Calculated properties

Compound  Symmetry  Case  Functional  Remark  Result  experiment
film of cubic Cu3TaSe4(110) on cubic MgAl2O4(110)  -  -  r²SCAN+rVV10 with HSE06 band edges  -  valence band lineup (Cu3TaSe4 measured from MgAl2O4) 3.58 eV; conduction band lineup (Cu3TaSe4 measured from MgAl2O4) -1.30 eV  -
trigonal GdLi3Sb2  #164  -  PBEsol+SOC  -  density of states within about 0.2 eV of the Fermi energy 0.674 states/eV per atom; maximum local spin moment 6.722 μB; largest magnitude of the atomic orbital moment μL 0.122 μB  -
orthorhombic ordered In0.5Al0.5Cl2  #62  -  r²SCAN+rVV10  -  nearest-neighbour Al–Cl distance 2.14 Å; nearest-neighbour In–Cl distance 3.14 Å  -
W8NbMo  P-1  -  BEEF-vdW  -  E_form -0.03 eV/atom  -
rhombohedral Zn2Au2Pd  #166  -  r2SCAN  -  ε′(633 nm) -14; imaginary part of the dielectric constant at a wavelength of 633 nm 12  -
SnGeSi2  I-42d  -  r2SCAN  -  electron effective mass in the ab plane 0.21 m_e; effective electron mass in the c direction 0.72 m_e  -
sigma-phase AlTa2  -  temp. 300 K  r2SCAN  -  50% quantile of the κL-weighted phonon frequency distribution for a 100 nm grain size 85 cm^-1; 90% quantile of the κL-weighted phonon frequency distribution for a 100 nm grain size 163 cm^-1  -
monoclinic C18H8S6  #14  -  r²SCAN+rVV10  -  nearest-neighbour C–H distance 1.08 Å; NN C–C separation 1.35 Å; nearest-neighbour C–S distance 1.72 Å  -
Li2NiCl5  Cmcm  -  r²SCAN+U+rVV10 shifted to the HSE06 gap  -  computed absorption edge offset above Eg 0.09 eV; energy at which direct absorption first reaches 10 per micrometre 1.41 eV; α_dir(589 nm) 23 per μm; theoretical maximum power conversion efficiency of a 0.5 μm thick solar cell from direct absorption 29.8 %  -
sylvanite (AuAgTe4)  -  -  HSE06  -  computed energy gap 0.19 eV  band gap 0 eV (metallic, no gap)
Zr2MgAl  Pmmm  -  SCAN  -  density of states within about 0.2 eV of the Fermi energy 0.766 states/eV per atom; mean Fermi speed 3.057 10⁵ m/s  -
tetragonal WTiFeO6  #102  -  r²SCAN+U  -  electron effective mass in the ab plane 2.6 m_e; effective electron mass in the c direction 1.4 m_e  -
Ag4GeP10  R3m  -  r2SCAN  -  imaginary dielectric function ε2 (interband only) at 0.5 eV 0.69; imaginary dielectric function ε2 (interband only) at 0.75 eV 0.72; imaginary dielectric function ε2 (interband only) at 1 eV 2.0; imaginary dielectric function ε2 (interband only) at 1.25 eV 3.8; imaginary dielectric function ε2 (interband only) at 1.5 eV 8.2; imaginary dielectric function ε2 (interband only) at 2 eV 7.4  -
orthorhombic Ir2LaB2  #70  -  r2SCAN  metallic, and in good metals electrons carry most of the heat  electronic heat conductivity λe at 300 K by the Wiedemann–Franz–Lorenz law 15 W/mK; bulk modulus divided by modulus of rigidity 3.29; longitudinal acoustic velocity 4.84 km s⁻¹; shear wave velocity 2.25 km s⁻¹; average acoustic velocity 2.53 km s⁻¹; ΘD 304 K; minimum lattice thermal conductivity 0.84 W/mK  Debye temperature 274 K (ceramic, calorimetric, specific heat)
monoclinic MgP2O6  #15  O vacancy (V(O)), 8f site at (0.03, 0.38, 0.4)  DD-RSH-CAM  further charges may be stable  (+2/+1) thermodynamic transition level above the valence band edge 3.20 eV; (+2/+1) thermodynamic transition level below the conduction band edge 7.49 eV; (+1/0) thermodynamic transition level above the valence band edge 3.96 eV; (+1/0) thermodynamic transition level below the conduction band edge 6.73 eV  -
orthorhombic Au4Mg4Sr3  #71  -  r2SCAN  -  reflectance dip wavelength 480 nm; R at the reflectance dip 59 %  -
YAu2ZnGa2  P-3m1  -  r2SCAN  -  modulus of rigidity 21.1 GPa; E 59.2 GPa; Poisson ratio 0.40; density 10.2 g/cm³; inverse volume compressibility 96.9 GPa; universal elastic anisotropy (AU) 2.4  -
Y2PdAl3  P63/mmc  -  r2SCAN  -  electric field gradient Vzz at Al 1.39 ×10²¹ V/m²; (Vxx − Vyy)/Vzz at the Al site 0.44; modulus of the aluminum nuclear quadrupole coupling e²Qq/h 4.93 MHz; highest ν_NQR(Al) 1.43 MHz  -
ThRhSn  P-62m  -  r2SCAN  -  ħω_p 2.1 eV; Fermi velocity vF (rms) 0.42 ×10⁶ m/s; ω_log 9.6 meV; λ-weighted rms phonon frequency √⟨ω²⟩ 11 meV; electron-phonon coupling constant λ times mean square phonon energy 24 meV²; phonon energy ħω where cumulative λ(ω) reaches λ/2 9.4 meV  -
rhombohedral ScNi2BiO6  #146  -  r2SCAN  -  E_form -1.76 eV/atom  -
tetragonal H  #139  P = 1 GPa  LDA  -  computed minimum direct energy gap 7.296 eV  H2 (solid, P63/mmc) at ambient pressure: optical gap 11.1 eV (solid hydrogen, absorption edge, approximate)
hexagonal WTiS2Te2  #187  +1% axial strain in the [11-20] direction  HSEsol  -  maximum local spin moment 0.087 μB  -
L12 Pd3Fe  -  -  r²SCAN+rVV10  -  atomic volume 14.3 Å³/atom  -
Hf5C4O  C2/m  -  r2SCAN  -  interband ε2 averaged over 800–2500 nm 8.2  -